| Compound | Space group | System | Method | Remark | Result | experiment |
|---|---|---|---|---|---|---|
| monoclinic SrAcAgSe3 | P21/m | - | r2SCAN+rVV10 | - | energy above the convex hull 64 meV per atom; E_coh 4.62 eV atom⁻¹; theoretical density 6.16 g/cm^3; ΔHf (incl. SOC) -1.775 eV atom⁻¹ | - |
| hexagonal Sc3RuRh2Al3 | P-62m | - | DFT (r2SCAN) | - | reflectance at 450 nm 49 %; reflectance at 550 nm 53 %; reflectance at 633 nm 41 %; reflectance at 650 nm 41 % | - |
| rhombohedral ordered GeTe0.75Se0.25 | R3m | - | r2SCAN+rVV10 | - | electron effective mass 0.34 m0 | - |
| orthorhombic perovskite NaUO3 (001) | - | 2 O termination above O, from the bulk band edges | hybrid DFT (HSE06) | - | conduction band minimum below the vacuum level 1.95 eV | - |
| orthorhombic ZrFe2CP | Cmcm | - | DFT (r2SCAN) | - | incompressibility 169 GPa | - |
| ZnGe13Si17P | P1 | - | DFT (r2SCAN) | - | mean Bader charge on zinc atoms 0.26 e; mean Bader charge on germanium atoms -0.17 e; mean Bader charge on silicon atoms 0.17 e; mean Bader charge on phosphorus atoms -0.92 e | - |
| α-GaO(OH) | Pnma | - | r2SCAN+rVV10 | - | rigidity modulus 85 GPa; Young's modulus (Y) 214 GPa | - |
| Mg6Zn2N | P4/mmm | - | SevenNet-0 (machine-learned potential) | - | incompressibility 48 GPa | - |
| CoTe | P4/nmm | - | r2SCAN+rVV10 | - | abs(m_spin) on Co (SOC) 1.56 Bohr magnetons | - |
| orthorhombic Ta3MoSe2S6 | Imm2 | - | hybrid DFT (HSE06) | - | calculated Eg 0.05 eV | - |
| monoclinic ordered Sn0.5Si0.5Te | Cm | - | DFT (r2SCAN) | - | theoretical density 5.70 g/cm^3; signed distance to the hull of all other phases (positive above) 211 meV per atom; E_coh 3.09 eV atom⁻¹ | - |
| tetragonal TaNbIn | I4mm | - | N12 | doubtful: it includes the strain energy of another functional's geometry | ΔEf 0.05 eV atom⁻¹ | - |
| magnetite (Fe3O4) | - | - | vdW-DF2 | - | isotropic shear modulus 51.2 GPa; tensile modulus (isotropic) 138 GPa; orientation-averaged Poisson's ratio 0.350; second-order elastic constant C11 209 GPa; second-order elastic constant C12 126 GPa; second-order elastic constant C13 126 GPa | shear modulus = 60.3 GPa (magnetite, inverse spinel, single crystal, Voigt-Reuss-Hill average from single-crystal constants, GHz ultrasonic interferometry), Young's modulus = 230.3 GPa (magnetite, 298 K, average value), Poisson's ratio = 0.26 (magnetite, isotropic mean value for mineral), C11 = 273 GPa (magnetite, single crystal, 298 K), C12 = 148.3 GPa (single crystal, gigahertz ultrasonic interferometry) |
| Co2O3 | Pbca | - | r2SCAN+U | - | ratio of bulk modulus to shear modulus 1.57; longitudinal wave speed cL 8.84 km s⁻¹; vt 5.19 km s⁻¹; average elastic wave velocity vm 5.75 km s⁻¹; ΘD 844 K; minimal lattice thermal conductivity (k_min) 2.6 W/m·K | - |
| cubic double perovskite Sr2GaSbO6 (100) | - | Sr2O2 termination above GaSbO4, from the bulk band edges | hybrid DFT (HSE06) | - | conduction band minimum below the vacuum level 2.12 eV | - |
| triclinic FeSi4P4 | P1 | - | DFT (r2SCAN) | - | binding energy Eb of the Frohlich hole polaron 16 meV; Fröhlich binding energy for electrons 8 meV | - |